Calculated properties

Compound	Symmetry	System	Method	Volume [Å³/atom]	expt.
La3CuAl2O9	P-3m1	-	r²SCAN	11.1	-
F6O6Sb4Zn3	I-43m	-	HSE	14.6	volume 14.14 Å³/atom (293 K, diffraction)
TlYMnSe3	Cmcm	-	r2SCAN+rVV10	26.9	-
Au5Cd	P-62m	-	GGA-PBEsol	17.5	-
Ge2KY	Cmcm	spin polarization neglected	r²SCAN	27.6	-
AgAu5Ge	P4/mmm	-	r²SCAN	18.2	-
C6Mn21Mo2	Fm-3m	-	r²SCAN	10.5	-
AgTaSe3	Cmcm	-	r²SCAN	21.4	-
BaCl8Cu2Mn	C2/m	-	r2SCAN+U+rVV10	25.4	-
La5Sn3I	P63/mcm	-	r²SCAN	33.1	volume 31.45 Å³/atom (diffraction)
LiAl(CO3)2·10H2O	P-1	-	r2SCAN+rVV10	7.2	-
AsGaIn3PSb2	Cm	under biaxial strain of -1.5% in the (001) plane	BEEF-vdW	30.5	-